Simulation summary

In experiments on GdScO3 (Pnma), the volume is 12.47 Å³/atom (diffraction). With PBEsol, we obtain for orthorhombic gadolinium scandate a volume per atom of 12.3 Å^3/atom. With r2SCAN+SOC, we obtain for Zr$_{2}$Lu$_{3}$Sc [P$\bar{6}$2m] a volume per atom of 26.0 Å^3/atom. With HSE06 + spin-orbit coupling, we obtain for p-type carriers in Mg$_{3}$TeSe$_{2}$ [Cc] a S (600 K, doping 1e+18 cm⁻³) of 685 μV/K, a S (600 K, doping 1e+19 cm⁻³) of 487 μV/K, a S (600 K, doping 1e+20 cm⁻³) of 293 μV/K and a S (600 K, doping 1e+21 cm⁻³) of 116 μV/K. Calculations on AlCu$_{3}$Zr$_{2}$ [P6$_{3}$/mmc] with r2SCAN yield an ε″ (interband, 3 eV) of 9.1 and an ε″ (interband, 5 eV) of 8.0. With r2SCAN, we obtain for PtPd$_{8}$As$_{2}$ [C2/m] a g(E$_{F}$) of 0.59 per eV per atom. With r2SCAN+rVV10, we obtain for amorphous Zn46Si30Ga24 oxide (remark: a learned potential made the glass) a 300 K min. thermal conductivity (Cahill-Pohl) of 0.98 W m-1 K-1, a Cahill-Pohl lower limit to the thermal conductivity at high T of 1.1 W m-1 K-1, a v$_{L}$ of 5.27 km/s and a shear wave velocity of 2.74 km/s. With r2SCAN+rVV10, we obtain for potassium chromium disulfide (KCrS$_{2}$) [R$\bar{3}$m] (remark: the magnetic order is undecided) a total magnetic moment per atom of 0.75 μ_B/atom. With rVV10, we obtain for C2N2Te3 [Pnma] a calculated VBM–CBM gap of 1.26 eV. With r2SCAN+rVV10, we obtain for Mo$_{3}$Te$_{4}$Se$_{2}$ [P3m1] an energy spacing of the two uppermost valence bands of 0.10 eV. Calculations on a lithium atom occupying a magnesium lattice site (Li$_{\mathrm{Mg}}$) in ordered MgTe$_{0.5}$Se$_{0.5}$ [P3m1] (site 1a at 0 0 0) with r2SCAN+rVV10 with HSE06 band edges (remark: further charges may be stable) yield an unpaired electron count at charge 0 of 1 and an unpaired electron count at charge -1 of 0.00. Calculations on ordered Mg$_{0.5}$Hg$_{0.5}$S [R$\bar{3}$m] with r2SCAN yield a d$_{NN}$(Hg–S) of 2.31 angstrom and a d$_{NN}$(Mg–S) of 2.61 angstrom. Calculations on TaBaN$_{2}$ [Cmce] with r2SCAN yield an energy spacing of the two uppermost valence bands of 0.26 eV. Calculations on Sc$_{3}$Sb$_{2}$S [P$\bar{3}$m1] with MACE-MPA-0 (machine-learned potential) yield a lowest ω$_{opt}$(Γ) (< 0 if imaginary) of 91.24 cm⁻¹. Calculations on dicalcium ferrite (Ca$_{2}$Fe$_{2}$O$_{5}$) [Pnma] with r2SCAN yield a bulk modulus K of 138 GPa. With r2SCAN, we obtain for Ni$_{9}$Ta$_{2}$Mg [P4/mmm] an ε″ (interband, 3 eV) of 23 and an ε″ (interband, 5 eV) of 7.8. Calculations on NiYSb [P6$_{3}$/mmc] with HSE06 (remark: doubtful: the k-mesh, or the interpolation on it, may be too coarse) yield a DOS within ~0.2 eV of E$_{F}$ of 0.318 states/eV per atom. Calculations on chalcopyrite copper aluminum ditelluride (temperature: 900, bands: hse06, carriers: electrons, doping: 19) with phonons at Γ and the response to a field (r2SCAN) yield an AMSET input static dielectric constant ε$_{0}$ of 10.1 and an effective polar-optical-phonon (POP) energy of 35 meV. With r2SCAN+rVV10, we obtain for RbCuScSe3 [Cmcm] an ε″ (interband, 3 eV) of 7.3 and an ε″ (interband, 5 eV) of 4.0. With r2SCAN, we obtain for Hg$_{2}$MgRb$_{3}$F$_{9}$ [P$\bar{3}$m1] an electron effective mass m$_{n}$* (density of states) of 0.50 mₑ, a N$_{c}$ at 300 K of 8.9e+18 per cm³, a splitting between the lowest and second-lowest conduction bands of 2.42 eV, a hole eff. mass of 4.9 mₑ, a valence-band density-of-states effective mass of 17 mₑ and an effective density of states at the valence band edge at 300 K of 1.7e+21 per cm³. Calculations on Ra2NdPtO6 [Fm-3m] with r2SCAN yield a d$_{NN}$(Pt–O) of 1.99 angstrom, a d$_{NN}$(Nd–O) of 2.31 angstrom and a d$_{NN}$(Ra–O) of 3.05 angstrom. With r2SCAN, we obtain for TaRhSr$_{2}$O$_{6}$ [Fm$\bar{3}$m] a bulk modulus K of 189 GPa. With r2SCAN+rVV10, we obtain for AlGaS$_{3}$ [Cmc2$_{1}$] a valence-band density-of-states effective mass of 2.1 mₑ, an effective density of states at the valence band edge at 300 K of 7.7e+19 per cm³ and an energy spacing of the two uppermost valence bands of 0.18 eV. Calculations on V$_{7}$TiO$_{16}$ [P1] with HSE12s yield a total magnetic moment per atom of 0.29 μ_B/atom. With r2SCAN + spin-orbit coupling, we obtain for RhNaP$_{2}$O$_{7}$ [P2$_{1}$] a SOC-induced valence-band spin splitting of 0.00 meV, a spin-splitting coefficient α$_{VB}$ of 0.06 eV Å and a spin-orbit-induced spin splitting in the conduction band of 9 meV. With r2SCAN+rVV10, we obtain for Ca2LaCuSe4 [Cmcm] a B/G of 1.88, a speed of sound (longitudinal) of 4.54 km/s, a transverse sound velocity of 2.53 km/s, a Debye-averaged speed of sound of 2.82 km/s, a Debye characteristic temperature of 289 K and a minimum lattice thermal conductivity of 0.63 W m-1 K-1. Calculations on C12H12N2Te2 [P-1] (at 1.5 GPa) with B3PW91 yield a calculated VBM–CBM gap of 2.49 eV. With r2SCAN, we obtain for BiNiAs [P2$_{1}$/c] a density of states at the Fermi level with spin-orbit coupling of 0.46 per eV per atom. With HSE06, we obtain for AgSrF$_{4}$ [C2/m] a high-frequency dielectric constant of 2.51, a real part of the refractive index of 1.58, a Δn of 0.214, a reflectance in the transparent region below the gap of 0.051 and a clamped-ion polarisability of 7.41 Å³ per formula unit. Calculations on Sn2SSe2Te [P3m1] with rev-vdW-DF2 yield a volume per atom of 27.4 Å^3/atom. Calculations on La4AuAsTe2 [P2/m] with r2SCAN+rVV10 yield a ρ × λ (worst axis) of 45.7 ×10⁻¹⁶ Ω m² and a spin polarisation of the current of 7 %. Calculations on Ca2Ni3Si5 [Ibam] with r2SCAN yield a CIE 1976 lightness of 72, a color coordinate a* of 3, a CIELAB b* of 3 and a C* (CIELAB color) of 5. With r2SCAN+rVV10 with HSE06 band edges, we obtain for Li on Mg's site in MgCdTe2 [I-42d] (remark: further charges may be stable) an unpaired electron count at charge 0 of 1 and an unpaired electron count at charge -1 of 0.00.